DFT results

Q: What does r²SCAN with HSE06 band edges give for a hafnium vacancy defect in ordered Hf0.5Zr0.5O2 [P21] (remark: further charges may be stable)?
A: The N_unpaired (q = +2) is 0.00, the N_unpaired (q = +1) is 1, the N_unpaired (q = 0) is 0.00, the N_unpaired (q = -1) is 1, the N_unpaired (q = -2) is 0.00 and the N_unpaired (q = -3) is 1.

Q: What does vdW-DF3-opt1 give for ZrTaV4 [F-43m] (1/1 superlattice)?
A: The formation enthalpy is -0.01 eV atom⁻¹.

Q: What does HSE06 hybrid DFT give for the (001) surface of CoInTiS3 [P21/m] (ending in S over TiS, from the bulk band edges)?
A: The E_vac − E_VBM is 5.71 eV.

Task: estimate the r²SCAN+rVV10 result for AgInTe2 [P-4m2].
Answer: elastic constant C11 67.9 GPa, elastic constant C12 27.5 GPa, elastic constant C13 39.4 GPa, elastic constant C33 56.8 GPa, elastic constant C44 18.6 GPa and elastic constant C66 7.4 GPa

Task: estimate the r2SCAN meta-GGA result for Cd3BeS4 [I-42m] (for T = 300 K).
Answer: frequency at which the normalised accumulated lattice thermal conductivity reaches 50% 36 1/cm and frequency at which the normalised accumulated lattice thermal conductivity reaches 90% 79 1/cm

Task: estimate the r²SCAN+rVV10 result for a (100) slab of Ag2SnTeSe2 [Cmc21].
Answer: surface energy 0.28 J m⁻²

Q: What does r2SCAN meta-GGA give for a (120) slab of ZrMo2O8 [Pmn21] (O-terminated, with O, O (out of MoO), a half-occupied layer of O, MoO, Mo (out of MoO), Zr and O beneath)?
A: The surface energy is 0.59 J m⁻².

Task: estimate the HSE06 hybrid DFT result for Sr2YTaO6 [C2/m].
Answer: calculated band gap 5.35 eV
When Sr2YTaO6 (P21/c) is measured, the band gap is 4.7 eV (powder, diffuse reflectance).

Q: What does HSE06 hybrid DFT give for In4Al3As4Sb3 [R3m]?
A: The calculated energy gap between occupied and unoccupied states is 0.051 eV.

Task: estimate the r²SCAN+rVV10 result for MgCdGe2As4 [I-4] (for T = 600 K).
Answer: frequency at which the normalised accumulated lattice thermal conductivity reaches 50% 33 1/cm and frequency at which the normalised accumulated lattice thermal conductivity reaches 90% 100 1/cm

Task: estimate the r2SCAN meta-GGA result for BaMg2NiIn [P4/mmm].
Answer: reflectivity for light of wavelength 450 nm 54 %, reflectivity for light of wavelength 550 nm 54 %, reflectivity for light of wavelength 633 nm 50 % and reflectivity for light of wavelength 650 nm 49 %

Q: What does r2SCAN meta-GGA give for La2Ru2Zn [C2/c]?
A: The ⟨ε2^inter⟩ (800–2500 nm) is 36.

Q: What does r2SCAN meta-GGA give for Ra2CuSi2O7 [P-421m]?
A: The size of the spin moment per copper atom with spin-orbit interaction included is 0.68 Bohr magnetons.

Task: estimate the r²SCAN+rVV10 result for Y6Se3S2 [R-3m].
Answer: unscreened free-electron (Drude) plasma energy 2.50 eV, lowest unscreened intraband plasma energy over electric-field directions 1.76 eV, lowest plasmon frequency 17.09 eV, plasmonic quality factor −ε1/ε2 at 633 nm 1.2, solar absorptance αs (opaque) 39 % and luminous transmittance of a 10 nm thick film 63 %

Q: What does r2SCAN meta-GGA give for Pd4AgBi [C2/m]?
A: The ⟨q_Bader⟩(Pd) is -0.18 e, the ⟨q_Bader⟩(Ag) is 0.10 e and the ⟨q_Bader⟩(Bi) is 0.64 e.

Q: What does r²SCAN+rVV10 give for half-Heusler LiMgBi [F-43m]?
A: The K0 is 36 GPa.

Task: estimate the SevenNet-l3i5 (machine-learned potential) result for VCrIr6 [P4/mmm].
Answer: lowest zone-center optical phonon frequency (negative if imaginary) 63.55 1/cm

Q: What does r2SCAN meta-GGA give for MgSnSiO5 [C2/c] (remark: has imaginary modes; without LO-TO splitting)?
A: The highest-frequency Γ mode without LO–TO splitting is 980 1/cm.

Task: estimate the r2SCAN meta-GGA result for K2Au [I4/mcm].
Answer: NN K–Au separation 3.45 Å

Task: estimate the r²SCANh result for thortveitite-type Y2Si2O7.
Answer: calculated widest band gap in the vicinity of the Fermi level 6.338 eV and calculated energy gap between occupied and unoccupied states 6.338 eV

Task: estimate the r2SCAN meta-GGA result for Sr3Al2N4 [Pnna].
Answer: K0 94 GPa

Task: estimate the r2SCAN meta-GGA result for SmCoC2 [Cc].
Answer: mean Sm Bader volume 16.2 Å3, mean Co Bader volume 12.5 Å3 and mean C Bader volume 10.6 Å3

Task: estimate the r²SCAN+rVV10 result for bilayer Sr2CuO2I2.
Answer: work of adhesion (Wad) 0.254 J m⁻², tangential interface stiffness (Kt) 15.5 GPa/nm and interlayer gap between outermost atomic planes 3.17 Å

Q: What does DFT (PBEsol) give for a (101) slab of NiAu2Zn3 [P4/mmm] (8.6 Å thick)?
A: The DOS within ~0.2 eV of EF is 0.321 states/eV per atom.

Task: estimate the r2SCAN meta-GGA result for Sr3Al2O6 [I4/mmm].
Answer: K0 134 GPa

Task: estimate the r²SCAN+rVV10 result for amorphous Ge22Sb14Sn5Se59 (remark: a learned potential made the glass; this method failed its lab check; its conductivities tend to be low).
Answer: kAF (T = 600 K) 0.159 W m⁻¹ K⁻¹

Task: estimate the optB88-vdW result for hafnium substituting for titanium in TiRhCu4 [F-43m] (on 1 of 4 sublattice sites).
Answer: DOS within ~0.4 eV of EF 0.623 states/eV per atom

Task: estimate the HSE06 hybrid DFT result for HfNi2Si2 [P4/nmm].
Answer: calculated band gap 0.00 eV

Task: estimate the r2SCAN meta-GGA result for Tl3MnSc3S8 [R-3m].
Answer: electron occupation of the 3p subshell per sulfur atom 4.7 and occupied S 3p band center relative to the Fermi level -2.78 eV

Task: estimate the r2SCAN meta-GGA result for Pb4TiGe3O12 [R3m].
Answer: D_calc 6.34 g cm⁻³, decomposition energy ΔEd (compound minus competing phases) 494 meV per atom and E_coh 4.46 eV atom⁻¹

Task: estimate the DFT (PBEsol) result for Ta substituting for Ge in rutile GeO2 [P42/mnm] (1 in 8) (remark: doubtful: the moment doesn't fit the electron count, so bands are partly filled on this k-mesh).
Answer: total spin magnetic moment of the cell 0.647 Bohr magnetons and highest spin moment of any atom 0.241 Bohr magnetons

Q: What does r2SCAN meta-GGA give for a (101) slab of Ce3Bi2S [Immm]?
A: The surface energy is 0.77 J m⁻².